{"formula": "orthorhombic Cs2Pt3Se4", "sg": "Fmmm, orthorhombic", "case": "temperature: 300 K", "xc": "r2SCAN+rVV10", "lattice thermal conductivity along the a axis [W/(m K)]": 2.9, "lattice thermal conductivity along the b axis [W/(m K)]": 2.6, "lattice part of the thermal conductivity along c [W/(m K)]": 0.48}
{"formula": "rhombohedral LiGaGeO4", "sg": "R-3, rhombohedral", "case": "temperature: 600 K", "xc": "r2SCAN meta-GGA", "κL [W/(m K)]": 3.3, "kL (no isotope scattering) [W/(m K)]": 3.3, "lattice thermal conductivity of a polycrystal with 100 nm grains [W/(m K)]": 2.5, "lattice contribution to the thermal diffusivity [mm²/s]": 1.1, "CV [MJ/(m³ K)]": 3.01, "heat-capacity-weighted anharmonic phonon linewidth as a percentage of frequency": 3.3}
{"formula": "trigonal Ca3Mg2Cu2P4", "sg": "P-3m1, trigonal", "case": "temperature: 600 K", "xc": "r2SCAN meta-GGA", "κL [W/(m K)]": 2.7, "kL (no isotope scattering) [W/(m K)]": 2.7, "lattice thermal conductivity of a polycrystal with 100 nm grains [W/(m K)]": 2.2, "lattice contribution to the thermal diffusivity [mm²/s]": 1.3, "CV [MJ/(m³ K)]": 2.05, "heat-capacity-weighted anharmonic phonon linewidth as a percentage of frequency": 3.0}
{"formula": "rhombohedral Sc3CrO6", "sg": "R-3, rhombohedral", "case": "temperature: 300 K", "xc": "r2SCAN+U", "κL [W/(m K)]": 19, "kL (no isotope scattering) [W/(m K)]": 19, "lattice thermal conductivity of a polycrystal with 100 nm grains [W/(m K)]": 11, "lattice contribution to the thermal diffusivity [mm²/s]": 6.9, "CV [MJ/(m³ K)]": 2.71, "heat-capacity-weighted anharmonic phonon linewidth as a percentage of frequency": 0.95}
{"formula": "triclinic MnGa2Se2S2", "sg": "P1, triclinic", "case": "temperature: 300 K", "xc": "r2SCAN meta-GGA", "lattice thermal conductivity along the a axis [W/(m K)]": 7.1, "lattice thermal conductivity along the b axis [W/(m K)]": 7.3, "lattice part of the thermal conductivity along c [W/(m K)]": 9.9}
{"formula": "orthorhombic Y(CN2)F", "sg": "Cmcm, orthorhombic", "case": "temperature: 300 K", "xc": "r2SCAN meta-GGA", "lattice thermal conductivity along the a axis [W/(m K)]": 9.6, "lattice thermal conductivity along the b axis [W/(m K)]": 4.8, "lattice part of the thermal conductivity along c [W/(m K)]": 6.7}
{"formula": "V2O5", "sg": "C2/m", "case": "at 300 K", "xc": "r2SCAN+rVV10", "lattice thermal conductivity along the a axis [W/(m K)]": 6.3, "lattice thermal conductivity along the b axis [W/(m K)]": 11, "lattice part of the thermal conductivity along c [W/(m K)]": 3.9, "observed": "V2O5 (Pmmn): thermal conductivity = 4.4 W/(m K) (298 K)"}
{"formula": "NdPO4", "sg": "P6222", "case": "at 300 K", "xc": "r2SCAN meta-GGA", "lattice thermal conductivity along the a axis [W/(m K)]": 3.8, "lattice thermal conductivity along the b axis [W/(m K)]": 3.8, "lattice part of the thermal conductivity along c [W/(m K)]": 6.2, "observed": "NdPO4 (P21/c): thermal conductivity = 4.4 W/(m K) (polycrystal, 323 K)"}
{"formula": "wadsleyite (Mg2SiO4)", "case": "temperature: 600 K", "xc": "r2SCAN meta-GGA", "lattice thermal conductivity along the a axis [W/(m K)]": 11, "lattice thermal conductivity along the b axis [W/(m K)]": 9.2, "lattice part of the thermal conductivity along c [W/(m K)]": 8.3}
{"formula": "rhombohedral La2NiCoO6", "sg": "R-3, rhombohedral", "case": "temperature: 600 K", "xc": "r2SCAN+U", "lattice thermal conductivity along the a axis [W/(m K)]": 1.8, "lattice thermal conductivity along the b axis [W/(m K)]": 1.8, "lattice part of the thermal conductivity along c [W/(m K)]": 2.0}
{"formula": "monoclinic Ag2Al2Te3Se", "sg": "C2, monoclinic", "case": "temperature: 300 K", "xc": "r2SCAN+rVV10", "κL [W/(m K)]": 1.1, "kL (no isotope scattering) [W/(m K)]": 1.1, "lattice thermal conductivity of a polycrystal with 100 nm grains [W/(m K)]": 0.75, "lattice contribution to the thermal diffusivity [mm²/s]": 0.80, "CV [MJ/(m³ K)]": 1.36, "heat-capacity-weighted anharmonic phonon linewidth as a percentage of frequency": 3.6}
{"formula": "α-AlF3", "sg": "R-3c, rhombohedral", "case": "temperature: 600 K", "xc": "r2SCAN meta-GGA", "lattice thermal conductivity along the a axis [W/(m K)]": 9.0, "lattice thermal conductivity along the b axis [W/(m K)]": 9.0, "lattice part of the thermal conductivity along c [W/(m K)]": 12}
{"formula": "hexagonal PtSn", "case": "temperature: 600 K", "xc": "r2SCAN meta-GGA", "remark": "metallic, and in good metals electrons carry most of the heat; by r2SCAN, their part is 96 W/(m K) at 300 K; the lattice part leaves out scattering by electrons, so may be too high", "lattice thermal conductivity along the a axis [W/(m K)]": 1.9, "lattice thermal conductivity along the b axis [W/(m K)]": 1.9, "lattice part of the thermal conductivity along c [W/(m K)]": 2.2}
{"formula": "trigonal LaGeSbO6", "sg": "P312, trigonal", "case": "temperature: 300 K", "xc": "r2SCAN meta-GGA", "lattice thermal conductivity along the a axis [W/(m K)]": 10, "lattice thermal conductivity along the b axis [W/(m K)]": 10, "lattice part of the thermal conductivity along c [W/(m K)]": 7.6}
{"formula": "AgScSnS4", "sg": "Imma", "case": "at 300 K", "xc": "r2SCAN meta-GGA", "lattice thermal conductivity along the a axis [W/(m K)]": 2.2, "lattice thermal conductivity along the b axis [W/(m K)]": 2.2, "lattice part of the thermal conductivity along c [W/(m K)]": 2.1}
{"formula": "La3BeAlS7", "sg": "P63", "case": "at 600 K", "xc": "r2SCAN meta-GGA", "κL [W/(m K)]": 1.3, "kL (no isotope scattering) [W/(m K)]": 1.3, "lattice thermal conductivity of a polycrystal with 100 nm grains [W/(m K)]": 1.0, "lattice contribution to the thermal diffusivity [mm²/s]": 0.71, "CV [MJ/(m³ K)]": 1.79, "heat-capacity-weighted anharmonic phonon linewidth as a percentage of frequency": 5.5}
{"formula": "tetragonal BeCdSn2As4", "sg": "I-4, tetragonal", "case": "temperature: 300 K", "xc": "r2SCAN+rVV10", "lattice thermal conductivity along the a axis [W/(m K)]": 13, "lattice thermal conductivity along the b axis [W/(m K)]": 13, "lattice part of the thermal conductivity along c [W/(m K)]": 11}
{"formula": "orthorhombic RbNa2AuO2", "sg": "Pnnm, orthorhombic", "case": "temperature: 300 K", "xc": "r2SCAN meta-GGA", "lattice thermal conductivity along the a axis [W/(m K)]": 1.9, "lattice thermal conductivity along the b axis [W/(m K)]": 1.8, "lattice part of the thermal conductivity along c [W/(m K)]": 2.2}
{"formula": "ZrVO4", "sg": "P2/c", "case": "at 300 K", "xc": "r2SCAN+U", "lattice thermal conductivity along the a axis [W/(m K)]": 9.6, "lattice thermal conductivity along the b axis [W/(m K)]": 6.1, "lattice part of the thermal conductivity along c [W/(m K)]": 10}
{"formula": "rhombohedral FeInF6", "sg": "R-3, rhombohedral", "case": "temperature: 300 K", "xc": "r2SCAN+U", "κL [W/(m K)]": 5.2, "kL (no isotope scattering) [W/(m K)]": 5.2, "lattice thermal conductivity of a polycrystal with 100 nm grains [W/(m K)]": 4.0, "lattice contribution to the thermal diffusivity [mm²/s]": 2.0, "CV [MJ/(m³ K)]": 2.56, "heat-capacity-weighted anharmonic phonon linewidth as a percentage of frequency": 3.3}
{"formula": "trigonal PdSnF6", "sg": "P-31c, trigonal", "case": "temperature: 600 K", "xc": "r2SCAN meta-GGA", "lattice thermal conductivity along the a axis [W/(m K)]": 1.8, "lattice thermal conductivity along the b axis [W/(m K)]": 1.8, "lattice part of the thermal conductivity along c [W/(m K)]": 2.7}
{"formula": "triclinic Ba2V2O7", "sg": "P-1, triclinic", "case": "temperature: 300 K", "xc": "r2SCAN meta-GGA", "κL [W/(m K)]": 1.1, "kL (no isotope scattering) [W/(m K)]": 1.1, "lattice thermal conductivity of a polycrystal with 100 nm grains [W/(m K)]": 0.97, "lattice contribution to the thermal diffusivity [mm²/s]": 0.57, "CV [MJ/(m³ K)]": 1.93, "heat-capacity-weighted anharmonic phonon linewidth as a percentage of frequency": 3.5}
{"formula": "defect zincblende Si3P4", "case": "temperature: 600 K", "xc": "r2SCAN meta-GGA", "κL [W/(m K)]": 17, "kL (no isotope scattering) [W/(m K)]": 17, "lattice thermal conductivity of a polycrystal with 100 nm grains [W/(m K)]": 11, "lattice contribution to the thermal diffusivity [mm²/s]": 8.3, "CV [MJ/(m³ K)]": 2.09, "heat-capacity-weighted anharmonic phonon linewidth as a percentage of frequency": 0.85}
{"formula": "monoclinic CaGe2O5", "case": "temperature: 600 K", "xc": "r2SCAN meta-GGA", "lattice thermal conductivity along the a axis [W/(m K)]": 3.7, "lattice thermal conductivity along the b axis [W/(m K)]": 3.5, "lattice part of the thermal conductivity along c [W/(m K)]": 3.6}